Simulation summary

Formula	Symmetry	observed	Functional	Result
orthorhombic InNi4Y	Cmmm, orthorhombic	-	r²SCAN	energy above hull (E_hull) 54 meV atom⁻¹; E_coh 4.50 eV atom⁻¹; DOS(EF) 0.63 per eV per atom; unrenormalised electronic heat capacity coefficient 8.94 mJ/(mol K²); ρ 8.09 g/cm³
Pd2Cu3Zn4	C2/m	-	r²SCAN	energy above hull (E_hull) 26 meV atom⁻¹; E_coh 3.16 eV atom⁻¹; DOS(EF) 0.25 per eV per atom; unrenormalised electronic heat capacity coefficient 5.40 mJ/(mol K²); ρ 9.37 g/cm³
rhombohedral Pd2Sr3	R-3, rhombohedral	-	r²SCAN	energy above hull (E_hull) 0.0 meV atom⁻¹; E_coh 3.25 eV atom⁻¹; DOS(EF) 0.39 per eV per atom; unrenormalised electronic heat capacity coefficient 4.55 mJ/(mol K²); ρ 5.08 g/cm³
rhombohedral SnGaRu2Sc4	R-3m, rhombohedral	-	r²SCAN	energy above hull (E_hull) 93 meV atom⁻¹; E_coh 4.95 eV atom⁻¹; DOS(EF) 0.46 per eV per atom; unrenormalised electronic heat capacity coefficient 8.64 mJ/(mol K²); ρ 6.51 g/cm³; formation energy with SOC -0.602 eV atom⁻¹
orthorhombic CuIrNi14	Amm2, orthorhombic	-	r²SCAN	energy above hull (E_hull) 36 meV atom⁻¹; E_coh 4.73 eV atom⁻¹; DOS(EF) 1.16 per eV per atom; unrenormalised electronic heat capacity coefficient 43.7 mJ/(mol K²); ρ 10.26 g/cm³; formation energy with SOC 0.031 eV atom⁻¹
tetragonal Ga2IrRu	P4/mmm, tetragonal	-	r²SCAN	energy above hull (E_hull) 17 meV atom⁻¹; E_coh 5.22 eV atom⁻¹; DOS(EF) 0.26 per eV per atom; unrenormalised electronic heat capacity coefficient 2.44 mJ/(mol K²); ρ 13.21 g/cm³; formation energy with SOC -0.428 eV atom⁻¹
monoclinic Ga7Pt4Y3	C2/m, monoclinic	-	r²SCAN	energy above hull (E_hull) 22 meV atom⁻¹; E_coh 4.89 eV atom⁻¹; DOS(EF) 0.43 per eV per atom; unrenormalised electronic heat capacity coefficient 14.3 mJ/(mol K²); ρ 10.01 g/cm³; formation energy with SOC -0.954 eV atom⁻¹
Pd6InSb	P-6m2	-	r²SCAN	energy above hull (E_hull) 27 meV atom⁻¹; E_coh 4.13 eV atom⁻¹; DOS(EF) 0.34 per eV per atom; unrenormalised electronic heat capacity coefficient 6.48 mJ/(mol K²); ρ 11.32 g/cm³; formation energy with SOC -0.432 eV atom⁻¹
tetragonal SnIr2LaP	P4/nmm, tetragonal	-	r²SCAN	energy above hull (E_hull) 32 meV atom⁻¹; E_coh 5.87 eV atom⁻¹; DOS(EF) 0.34 per eV per atom; unrenormalised electronic heat capacity coefficient 4.05 mJ/(mol K²); ρ 11.78 g/cm³; formation energy with SOC -0.896 eV atom⁻¹
MoFe4Ni15	P4/mmm	-	r²SCAN	energy above hull (E_hull) 27 meV atom⁻¹; E_coh 4.79 eV atom⁻¹; DOS(EF) 0.65 per eV per atom; unrenormalised electronic heat capacity coefficient 30.6 mJ/(mol K²); ρ 9.04 g/cm³
orthorhombic Ag3Mg5Ca2	Cmc21, orthorhombic	-	r²SCAN	energy above hull (E_hull) 34 meV atom⁻¹; E_coh 2.31 eV atom⁻¹; DOS(EF) 0.49 per eV per atom; unrenormalised electronic heat capacity coefficient 11.5 mJ/(mol K²); ρ 3.72 g/cm³
tetragonal ordered LaCoGe0.5Si0.5	P4mm, tetragonal	-	r²SCAN	energy above hull (E_hull) 56 meV atom⁻¹; E_coh 4.92 eV atom⁻¹; DOS(EF) 0.37 per eV per atom; unrenormalised electronic heat capacity coefficient 2.64 mJ/(mol K²); ρ 6.71 g/cm³
orthorhombic Ga2SrGe	Pnma, orthorhombic	-	r²SCAN	energy above hull (E_hull) 92 meV atom⁻¹; E_coh 3.27 eV atom⁻¹; DOS(EF) 0.24 per eV per atom; unrenormalised electronic heat capacity coefficient 2.28 mJ/(mol K²); ρ 5.43 g/cm³
tetragonal TiSmGe	I4/mmm, tetragonal	-	r²SCAN	energy above hull (E_hull) 0.0 meV atom⁻¹; DOS(EF) 0.41 per eV per atom; unrenormalised electronic heat capacity coefficient 2.88 mJ/(mol K²); ρ 6.80 g/cm³; total magnetic moment without the 4f contribution 1.96 μB per formula unit
tetragonal SnAl2Pd7	I4/mmm, tetragonal	-	r²SCAN	energy above hull (E_hull) 92 meV atom⁻¹; E_coh 4.52 eV atom⁻¹; DOS(EF) 0.26 per eV per atom; unrenormalised electronic heat capacity coefficient 6.2 mJ/(mol K²); ρ 9.50 g/cm³; formation energy with SOC -0.599 eV atom⁻¹
YbAl3	Pm-3m	Sommerfeld coefficient = 50 mJ/(mol K²) (roughly, at a low temperature, from the heat capacity, on a single crystal), density = 5.683 g/cm³ (X-ray density), formation enthalpy = -130 kJ/mol (by direct calorimetry)	r²SCAN	energy above hull (E_hull) 0.0 meV atom⁻¹; E_coh 3.59 eV atom⁻¹; DOS(EF) 0.46 per eV per atom; unrenormalised electronic heat capacity coefficient 4.32 mJ/(mol K²); ρ 5.70 g/cm³; formation energy with SOC -0.405 eV atom⁻¹
hexagonal ZnMn4SiC2	P-6m2, hexagonal	-	r²SCAN	energy above hull (E_hull) 86 meV atom⁻¹; E_coh 4.38 eV atom⁻¹; DOS(EF) 0.11 per eV per atom; unrenormalised electronic heat capacity coefficient 2.16 mJ/(mol K²); ρ 6.41 g/cm³
tetragonal Sn9Y2Ca	P4/mmm, tetragonal	-	r²SCAN	energy above hull (E_hull) 68 meV atom⁻¹; E_coh 3.69 eV atom⁻¹; DOS(EF) 0.54 per eV per atom; unrenormalised electronic heat capacity coefficient 15.2 mJ/(mol K²); ρ 6.81 g/cm³; formation energy with SOC -0.387 eV atom⁻¹
WFePd14	P4/mmm	-	r²SCAN	energy above hull (E_hull) 31 meV atom⁻¹; E_coh 4.46 eV atom⁻¹; DOS(EF) 0.89 per eV per atom; unrenormalised electronic heat capacity coefficient 33.6 mJ/(mol K²); ρ 12.14 g/cm³; formation energy with SOC -0.080 eV atom⁻¹
In4BiTe2	C2/m	-	r2SCAN+rVV10	energy above hull (E_hull) 105 meV atom⁻¹; E_coh 2.75 eV atom⁻¹; DOS(EF) 0.32 per eV per atom; unrenormalised electronic heat capacity coefficient 5.32 mJ/(mol K²); ρ 6.71 g/cm³; formation energy with SOC -0.153 eV atom⁻¹
monoclinic NiVSi	P21/m, monoclinic	-	r²SCAN	energy above hull (E_hull) 12 meV atom⁻¹; E_coh 5.27 eV atom⁻¹; DOS(EF) 0.53 per eV per atom; unrenormalised electronic heat capacity coefficient 3.75 mJ/(mol K²); ρ 6.27 g/cm³
orthorhombic ScMnZnS4	Imma, orthorhombic	-	r²SCAN	energy above hull (E_hull) 50 meV atom⁻¹; E_coh 4.28 eV atom⁻¹; DOS(EF) 0.18 per eV per atom; unrenormalised electronic heat capacity coefficient 2.94 mJ/(mol K²); ρ 3.56 g/cm³
tetragonal Ga2RuSc3	P4/mmm, tetragonal	-	r²SCAN	energy above hull (E_hull) 0.0 meV atom⁻¹; E_coh 4.71 eV atom⁻¹; DOS(EF) 0.40 per eV per atom; unrenormalised electronic heat capacity coefficient 5.70 mJ/(mol K²); ρ 5.82 g/cm³
Cu3Se2	P-421m	density = 6.604 g/cm³ (umangite, tetragonal, 298 K, natural mineral)	r²SCAN	energy above hull (E_hull) 0.0 meV atom⁻¹; E_coh 3.54 eV atom⁻¹; DOS(EF) 0.77 per eV per atom; unrenormalised electronic heat capacity coefficient 9.10 mJ/(mol K²); ρ 6.68 g/cm³